InAsO3 in R3m, No. 160, calculated at 600 K; r²SCAN; phononic part of the thermal conductivity: 3.2 W/(m·K); lattice contribution to thermal conductivity in the isotopically pure limit: 3.2 W/(m·K); κ_ph with boundary scattering for 100 nm grains: 2.3 W/(m·K); thermal diffusivity of the lattice: 1.3 mm²/s; volumetric heat capacity at constant volume: 2.47 MJ/(m³ K); heat-capacity-weighted anharmonic linewidth (% of frequency): 7.8
Ca2CuNiN2 in P42/mnm, No. 136, double counting: fixed, bands: r2scan, kelvin: 600; r2SCAN+DMFT at 600 K with no U on the anions and a fixed double counting, paramagnetic; DMFT-calculated electronic gap of the paramagnet: 0.0 eV; maximum persistent local moment μ_loc (one Cartesian component, paramagnetic DMFT): 0.38 Bohr magnetons; largest DMFT instantaneous on-site magnetic moment (z component): 1.02 Bohr magnetons
Ba2Pd3Sn4Ge in P-4m2, No. 115; r²SCAN; imaginary part of the interband dielectric function at 3 eV: 9.5; imaginary part of the interband dielectric function at 5 eV: 6.2
Ag3AsS4 in P-43n, No. 218; HSE06 + SOC; n_i at 900 K: 1.7e+16 per cm³
Cs2ZnTiSe4 in Fddd, No. 70; r2SCAN+rVV10; CBM effective mass: 2.40 m_0
C19H14Au2Cl2NP in P-1, No. 2; r2SCAN+rVV10; mean atomic volume: 11.9 A^3/atom
MgPdPtGe2 in I-4m2; HSE12; calculated E_gap: 0.00 eV
Na2NiMnO4 in P2/m; r2SCAN+U; mean atomic volume: 10.1 A^3/atom
Ra2GdNpO6 in Fm-3m, No. 225; r2SCAN+U; V_zz at the Ra nucleus: 0.94 ×10²¹ V/m²; asymmetry parameter of the electric field gradient at Ra: 0.00; V_zz at the Gd nucleus: 1.27 ×10²¹ V/m²; asymmetry parameter of the electric field gradient at Gd: 0.00; magnitude of e²qQ/h at the Gd site: 38.9 MHz; position of the highest-frequency peak in the gadolinium NQR spectrum: 19.4 MHz
C22H40N4 in P-1, No. 2; HSE06; calculated minimum direct band gap: 2.74 eV; calculated energy gap including spin-orbit interaction: 2.72 eV
beta-Si3N4, defect pair of a Si vacancy defect and O in an interstitial position (Vac_Si–O_i); HSE06 (remark: v_Si–O_i(-2) can rearrange into a lower defect; v_Si–O_i can rearrange into a lower defect; v_Si can rearrange into a lower defect; the host may rearrange around O_i(-2)); association energy (E_F = E_v + E_g/2, energy cost of separating the pair): 0.76 eV
Ta2SnO6 in C2/c, No. 15, under 10 GPa; HSE06 (remark: doubtful); CBM effective mass: 1.44 m_0
zircon-type YPO4; r²SCAN; C44: 78.26 GPa; Poisson's ratio from the Hill-averaged bulk and shear moduli: 0.306; v_L (polycrystal): 7.501 km s⁻¹; shear sound speed (polycrystalline): 3.966 km s⁻¹; Debye temperature derived from elastic moduli: 577.6 K
CaCoNiGe2 in I-4m2; PET-OMat-S (machine-learned potential); wavenumber of the lowest-lying optical phonon at the Brillouin zone centre (negative if imaginary): 115.0 cm⁻¹
R-3m MoB2(10-11) on R-3m CuInO2(01-12); r2SCAN+rVV10; shortest interatomic distance across the interface: 1.48 Å; interfacial dipole energy: 0.107 eV
low-temperature covellite (CuS); r²SCAN; bare conduction-electron plasma energy E_p: 3.42 eV; smallest principal Drude plasma energy ħω_p: 1.38 eV; position of the lowest plasmon resonance: 1.79 eV; above-plasmon transparency window width: 0.54 eV; opaque-surface solar absorptance α_sol: 60 %; visible light transmittance of a 10 nm film: 70 %; vs expt.: CuS (P63/mmc): plasma energy 4.02 eV (nanostructure, Drude fit)
Y3Ni2CuAl3 in P-62m, No. 189, (10-10) slab, d_slab = 6.0 Å; vdW-DF3-opt2 (remark: doubtful: it includes the strain energy of another functional's geometry); surface energy σ: 1.65 J m-2
Zr4GeN2S in P-6m2, No. 187; r²SCAN; mean atomic volume: 15.4 A^3/atom
La3GeS2 in P-3m1, No. 164; PBEsol; wavenumber of the lowest-lying optical phonon at the Brillouin zone centre (negative if imaginary): 82.10 cm⁻¹; basal-plane resistivity due to electron-phonon scattering at 300 K: 59.23 micro-ohm cm; phonon-limited resistivity along the c axis at 300 K: 47.64 micro-ohm cm; e-ph coupling constant: 0.379; electron MFP at 300 K: 4.671 nm
C10H24N2O4 in C2/m, No. 12; r2SCAN+rVV10; hole effective mass along the b axis: 2.3 m_0; hole effective mass along a: 14 m_0
ReTc2Se4 in P1, No. 1; r²SCAN; ω_p: 0.45 eV; rms Fermi velocity ⟨v_F²⟩^(1/2): 1.18 ×10⁵ m/s; bulk resistivity × electron mean free path: 313 ×10⁻¹⁶ Ω m²; minimum plasma frequency: 0.34 eV; maximum plasma frequency: 0.52 eV; electrical resistivity times electron mean free path (ρ·λ) for transport along the best axis: 248 ×10⁻¹⁶ Ω m²
RuRh6Pd in P4/mmm, No. 123; r²SCAN; Ru 4d projected DOS at the Fermi level (states/eV per Ru atom): 1.14; Rh 4d projected DOS at the Fermi level (states/eV per Rh atom): 1.09; Pd 4d projected DOS at the Fermi level (states/eV per Pd atom): 0.78
LaMnGa6 in P4/mmm, No. 123; r²SCAN; reflectivity at 450 nm: 59 %; reflectivity at 550 nm: 58 %; reflectivity at 633 nm: 60 %; reflectivity at 650 nm: 60 %
AgAlSe2 in P-4m2, +2.4% biaxial strain in the (001) plane, other dimensions held; PBEsol; calculated smallest direct gap: 0.502 eV; vs expt.: unstrained AgAlSe2 (I-42d): band gap 2.55 eV
Sc2SiTe in R-3m, No. 166; HSE03+SOC; wavenumber of the lowest-lying optical phonon at the Brillouin zone centre (negative if imaginary): 132.9 cm⁻¹
Sr2Ir3AgGa4 in P-4m2, No. 115; r²SCAN; elastic stiffness C11: 148 GPa; elastic stiffness C12: 69.1 GPa; elastic stiffness C13: 102 GPa; elastic stiffness C33: 151 GPa; elastic stiffness C44: 38.3 GPa; elastic stiffness C66: 17.1 GPa
y-Y2Si2O7, mobile holes (h⁺); HSE06 + SOC; thermoelectric power at 600 K and a carrier density of 1e+18 cm⁻³: 752 μV/K; thermoelectric power at 600 K and a carrier density of 1e+19 cm⁻³: 554 μV/K; thermoelectric power at 600 K and a carrier density of 1e+20 cm⁻³: 357 μV/K; thermoelectric power at 600 K and a carrier density of 1e+21 cm⁻³: 174 μV/K
ZnGa2O4 (110)/BaZnF4 (010) junction; r2SCAN+rVV10; work per unit area to separate the interface into two free surfaces: 0.86 J m-2; shortest interatomic distance across the interface: 2.12 Å; interfacial dipole energy: 1.18 eV
Au7ZnAl2 in I4/mmm, No. 139; r²SCAN; bare conduction-electron plasma energy E_p: 7.40 eV; smallest principal Drude plasma energy ħω_p: 6.76 eV; plasmonic quality factor −ε_1/ε_2 at 633 nm: 2.5; opaque-surface solar absorptance α_sol: 16 %; visible light transmittance of a 10 nm film: 34 %; width of the photon-energy range with hyperbolic dispersion: 0.00 eV
KLaTe2 in R-3m, No. 166, Ba replacing K (Ba_K), in the growth regime where the defect forms most readily; r2SCAN+rVV10 with HSE06 band edges; formation energy ΔE_f with the Fermi level at the center of the bandgap: -0.67 eV
Mg3AsBr3 in Pm; PBEsol; m_h* (harmonic average over directions): 0.490 m_0; Voigt–Reuss–Hill shear modulus: 6.64 GPa; VRH-averaged elastic modulus E: 17.27 GPa; Poisson's ratio from the Hill-averaged bulk and shear moduli: 0.301; v_L (polycrystal): 2.797 km s⁻¹
Hf2ZrPd4Si4 in Immm, No. 71; r²SCAN; magnitude of e²qQ/h at the Zr site: 16.7 MHz; position of the highest-frequency peak in the zirconium NQR spectrum: 4.63 MHz; V_zz at the Pd nucleus: -2.71 ×10²¹ V/m²; asymmetry parameter of the electric field gradient at Pd: 0.27; magnitude of e²qQ/h at the Pd site: 43.3 MHz; position of the highest-frequency peak in the palladium NQR spectrum: 12.8 MHz